Calculated properties

crystal & space group & case & method & V/N [Å^3/atom] & experimental value \\
\hline
Ag₃SbTe₄ & I4̄2m & - & r2SCAN+rVV10 & 32.5 & - \\
GaAl₃N₃P & Amm2 & P = 10 GPa & PET-OMat-S (machine-learned potential) & 12.2 & - \\
Lu₂Cu₂SrPbS₆ & Amm2 & - & MACE-MPA-0 (machine-learned potential) & 21.2 & - \\
scandium selenite & P6₃/m & - & r2SCAN & 15.9 & volume = 15.68 Å³/atom (diffraction) \\
La₀.₄₇₆Nd₀.₅₂₄AlO₃ & Pm3̄m & random-alloy phase & r2SCAN & 10.7 & - \\
TlLa₂SbO₇ & Imma & - & r2SCAN & 14.6 & - \\
V₃FeAl₂C₂ & P3m1 & - & PET-OMat-S (machine-learned potential) & 11.7 & - \\
In₂Ge₂S₇ & Fd3̄m & P = 4 GPa & PBEsol & 19.4 & - \\
Ba₅GeN₂ & P2₁/m & - & r2SCAN & 35.5 & - \\
C₁₂H₁₅IO₆ & P2₁ & - & r2SCAN+rVV10 & 8.9 & - \\
Ag₅AuIn₂ & Pbam & - & r2SCAN & 18.4 & - \\
Li₄Mg₂CdNb₂S₉ & C2/m & - & r2SCAN & 17.7 & - \\
LuAuSi & P6̄m2 & - & PET-OMat-S (machine-learned potential) & 19.2 & volume = 18.79 Å³/atom (diffraction) \\
Sr₂Pt(OH)₈ & P2₁/c & - & HSE06 & 9.6 & - \\
PdIrVO₆ & P3̄1c & - & r2SCAN & 10.2 & - \\
NaBaScCl₆ & P3̄1c & - & r2SCAN+rVV10 & 28.8 & - \\
dicopper antimonide & Fm3̄m & - & r2SCAN & 18.2 & Cu2Sb (P4/nmm): volume = 16.28 Å³/atom (diffraction) \\
rubidium dibromoiodide & R3̄m & -1.2% [0001] uniaxial strain & LDA & 48.9 & - \\
cubic Mn₃Ga & Fm3̄m & P = 3 GPa & PBEsol & 11.5 & - \\
InGa & P4/mmm & - & PBEsol & 21.7 & - \\
Hf₂CuB₂ & Cmmm & - & r2SCAN & 12.7 & - \\
Fr₃Cu₂Cl₆ & I4/mmm & - & r2SCAN+rVV10 & 30.2 & - \\
HgCd₂Se₂S & Cmc2₁ & - & r2SCAN+rVV10 & 27.4 & - \\
Ti₃Pd₇ & C2/m & - & r2SCAN & 14.9 & - \\
Ti₃MoC₄ & R3̄m & - & HSE03 & 10.0 & - \\
Mg₃Ga₂O₆ & R3m & - & r2SCAN & 11.0 & - \\
Cr₃TeI₇ & P3m1 & - & r2SCAN+U+rVV10 & 32.7 & - \\
tetradymite-type Bi2Te2Se & R-3m & - & optB86b-vdW & 32.8 & - \\
Pt₈Co₂ZnHg & I4/mmm & - & HSE06 & 15.0 & - \\
Sr2Bi2S5 & P-3m1 & - & r2SCAN+rVV10 & 26.6 & - \\
GdFeSi & P4/nmm & - & r2SCAN & 18.4 & - \\
SbPOCl₈ & Pnma & P = 1 GPa & rVV10 & 24.4 & SbPOCl8 (Pnma) at ambient pressure: volume = 26.86 Å³/atom (diffraction) \\